## Ni<sub>2</sub>GdP<sub>2</sub> (space group I4/mmm, No. 139)
DFT (r2SCAN) results
colour CIELAB (L*): 74
colour CIELAB (a*): -1
colour CIELAB (b*): 5
colour CIELAB (C*): 5

## InCa(111) surface (space group Pm-3m, No. 221), top layer a half-occupied layer of In, then Ca
DFT (r2SCAN) results
surface energy: 0.80 J/m2

## TiMgCu<sub>2</sub>S<sub>4</sub> (space group I-42m, No. 121)
DFT (r2SCAN) results
bulk over shear modulus: 3.56
longitudinal sound speed: 5.54 km/s
transverse sound speed: 2.50 km/s
mean sound speed: 2.82 km/s
Debye temperature: 312 K
minimum lattice thermal conductivity: 0.81 W/(m K)

## Ga<sub>2</sub>ZnBaSi (space group Imm2, No. 44)
DFT (r2SCAN) results
bulk modulus: 60 GPa

## Ir<sub>3</sub>Fe<sub>2</sub> (space group C2/m, No. 12), spins up-up-down
hybrid DFT (HSE06) results
net magnetic moment: 0.51 μB/atom

## MnZn2Ga (space group I4/mmm)
DFT (r2SCAN) results
net magnetic moment: 0.00 μB/atom

## LaTlSe<sub>2</sub> (space group P6<sub>3</sub>/mmc, No. 194)
r²SCAN+rVV10 results
electrons per atom (filled shells, Se 4p): 4.6
band centre from the valence band top (filled shells, Se 4p): -1.93 eV

## TiP<sub>2</sub> (space group Pnma, No. 62), p-type carriers
r²SCAN + spin-orbit coupling results
remark: The undoped crystal's own electrons and holes change the coefficient by 10 μV/K or more up to 10²¹ per cm³ at 300 K, up to 10²¹ at 600 K and up to 10²¹ at 900 K, and the second set's often at heavier doping and lower temperature too. Those values, of which some even have their sign reversed, hang on the overlap, and on giving electrons and holes the same relaxation time. r2SCAN can close a real gap
Seebeck coefficient at 600 K (doping 1e+18 per cm³): -20 μV/K
Seebeck coefficient at 600 K (doping 1e+19 per cm³): -20 μV/K
Seebeck coefficient at 600 K (doping 1e+20 per cm³): -18 μV/K

## cubic HoN(100) deposited on trigonal CaIr<sub>2</sub>P<sub>2</sub>(10-10)
r²SCAN+rVV10 results
work of separation: 1.59 J/m²
shortest distance across: 2.02 Å
interface dipole: -0.52 eV

## amorphous Se<sub>0.39</sub>Ge<sub>0.27</sub>Si<sub>0.22</sub>Sb<sub>0.12</sub>
r²SCAN+rVV10 results
remark: a learned potential made the glass
density: 4.38 g/cm³

## TiFe6Si5 (space group Immm)
DFT (r2SCAN) results
field gradient Vzz (Ti): -0.29 ×10²¹ V/m²
field gradient's asymmetry (Ti): 0.37
quadrupole coupling size (Ti): 1.72 MHz
highest NQR line (Ti): 0.364 MHz

## Mo<sub>2</sub>S<sub>3</sub>Se (space group Pm, No. 6)
PBEsol+DMFT results
largest lasting moment of a d shell in the paramagnet: 0.000 μB
largest instantaneous moment of a d shell: 1.735 μB

## ScYTe<sub>6</sub> (space group Pmmn, No. 59)
r²SCAN+rVV10 results
shear modulus: 23 GPa
Young's modulus: 60 GPa

## RbSb<sub>2</sub> (space group C2/m, No. 12), germanium atom occupying an antimony lattice site (GeSb), site 4i at 0.1 0 0.61, in the growth that favours it most
r²SCAN+rVV10 with HSE06 band edges results
formation energy with Fermi level in mid gap: 0.27 eV

## Au3Sn2Sb (space group C2/c)
DFT (r2SCAN) results
mean Bader charge (Au): -0.65 e
mean Bader charge (Sn): 0.73 e
mean Bader charge (Sb): 0.49 e

## CoTeBr (space group R3m, No. 160)
r²SCAN+rVV10 results
mean electron effective mass: 0.76 m_e

## C<sub>4</sub>H<sub>10</sub>Cl<sub>4</sub>S<sub>2</sub>Te (space group P2<sub>1</sub>, No. 4)
r²SCAN + spin-orbit coupling results
valence spin splitting: 6 meV
conduction spin splitting: 22 meV
conduction spin splitting coefficient α: 0.15 eV Å

## CsMnSe2 (space group Immm)
hybrid DFT (HSE06) results
calculated band gap: 0.55 eV

## boron subarsenide (B<sub>6</sub>As)
DFT (r2SCAN) results
shear modulus: 184 GPa
Young's modulus: 418 GPa
Poisson ratio: 0.14
density: 3.60 g/cm³
hydrostatic bulk modulus: 190 GPa
universal anisotropy index: 0.03
observed: density 3.58 g/cm³ (rhombohedral), bulk modulus 150 GPa (powder, 300 K, synchrotron X-ray diffraction in a diamond anvil cell)

## TiCr<sub>2</sub>La<sub>2</sub>BaO<sub>9</sub> (space group Cmmm, No. 65)
r²SCAN+U shifted to the HSE06 gap results
refractive index at 589 nm (along a): 2.33
refractive index at 589 nm (along b): 2.35
refractive index at 589 nm (along c): 2.31

## TaMo7F48 (space group I4/m)
DFT (r2SCAN) results
density: 3.23 g/cm³
energy above competing phases: 35 meV/atom
cohesive energy: 4.29 eV/atom

## Pt<sub>2</sub>Sc<sub>2</sub>Ca (space group I4/mmm, No. 139)
DFT (r2SCAN) results
states at the Fermi level: 0.68 per eV per atom

## TiPoO<sub>4</sub> (space group Cmc2<sub>1</sub>, No. 36)
HSE06, on the structure from r²SCANh, of the electrons alone, at long wavelengths results
refractive index in HSE06: 2.351
birefringence in HSE06: 0.073

## C<sub>14</sub>H<sub>14</sub>N<sub>6</sub>O (space group Cc, No. 9)
r²SCAN + spin-orbit coupling results
valence spin splitting: 0.00 meV
conduction spin splitting: 0.00 meV